Computed values

compound; space group; case; functional; volume [Å³ per atom]; expt.
Fe11Co2Rh3; Pm-3m; -; DFT-r2SCAN; 12.2; -
laitakarite (Bi4Se3); R-3m; -; r2SCAN+rVV10; 30.6; volume 30.08 Å³/atom (diffraction)
AsIO5; C2/c; -; DFT-HSE06; 11.8; -
Hf2CoNiSi2Ge2; P1; P1 order with 38% unlike pairs; PET-OMat-S (machine-learned potential); 14.9; -
La6In2AlGe; F222; -; SevenNet-0 (machine-learned potential); 31.1; -
Cs2NaCdF6; Fm-3m; -; DFT-r2SCAN; 17.7; -
CdPbS2; C2/m; -; PET-OMat-S (machine-learned potential); 24.0; -
C36H26N8; P-1; -; r2SCAN+rVV10; 9.4; -